First-principles data

- BaPtH2 (barium platinum hydride) (R-3m): RPA@r2SCAN heat of formation -0.63 eV/atom
- Sr-Pt-Ga-Bi compound Sr2Pt4Ga3Bi (P-4m2): DFT-r2SCAN heat of formation -0.83 eV/atom
- rubidium difluoroiodate (RbIO2F2) (Pca21): r2SCAN+rVV10 heat of formation -1.60 eV/atom [experiment: formation enthalpy = -875.3 kJ/mol (298 K, solution calorimetry)]
- Ba3PtIn2 (C2/c): DFT-r2SCAN heat of formation -0.62 eV/atom
- Mn5SiP2 (Immm): DFT-r2SCAN heat of formation -0.39 eV/atom
- Ba2VS2Se2 (I4/mmm): DFT-HSE06 heat of formation -1.71 eV/atom
- Cr7C3 (Pnma): DFT-PBEsol heat of formation -0.19 eV/atom [experiment: formation enthalpy = -149.2 kJ/mol (298 K, adiabatic oxygen combustion calorimetry)]
- Pu2Ir3Rh3B4 (plutonium iridium rhodium boride) (P6/mmm), 2:2 superlattice: DFT-r2SCAN (remark: doubtful: it includes the strain energy of another functional's geometry) heat of formation -0.70 eV/atom
- Y5ScFe2O2 (yttrium scandium iron oxide) (Amm2): DFT-PBEsol (remark: doubtful) heat of formation -1.18 eV/atom
- C9H6BrNO (C2/c): r2SCAN+rVV10 heat of formation -0.09 eV/atom
- Sr2MgH6 (strontium magnesium hydride) (P-3m1): DFT-r2SCAN heat of formation -0.54 eV/atom
- Pd-Ni-Cu-In compound PdNi4Cu4In3 (P3m1): BLYP (remark: doubtful: it includes the strain energy of another functional's geometry) heat of formation 0.08 eV/atom
- K2ThSb2 (P-3m1): DFT-HSE06 heat of formation -0.69 eV/atom
- CdSiF6 (R-3): vdW-DF3-opt1 heat of formation -2.90 eV/atom
- Ti2ReC3 (titanium rhenium carbide) (P63/mmc): DFT-r2SCAN heat of formation -0.58 eV/atom
- ZnCr2Se4 (Fd-3m): HSEsol heat of formation -0.91 eV/atom
- ordered Sr2.5Ca2.5Sb3 (Amm2): r2SCAN+rVV10 heat of formation -1.19 eV/atom
- GeAsH (P3m1): r2SCAN+rVV10 heat of formation 0.07 eV/atom
- RbRh5S8 (rubidium rhodium sulfide) (C2/m): DFT-r2SCAN heat of formation -0.70 eV/atom
- PbHg2S2Se (Cmc21): PET-OMat-S (machine-learned potential) heat of formation -0.22 eV/atom
- Ti5In4Ga (P4/mmm): PET-OMat-S (machine-learned potential) heat of formation -0.22 eV/atom
- Au-Ag-Pd compound Au6AgPd (Cmmm): MS-B86bl (remark: doubtful: it includes the strain energy of another functional's geometry) heat of formation -0.06 eV/atom
- MoP3O9 (Cc): r2SCAN+U heat of formation -2.36 eV/atom
- Sr3CrNb2O9 (strontium chromium niobium oxide) (P-3m1): r2SCAN+U heat of formation -3.14 eV/atom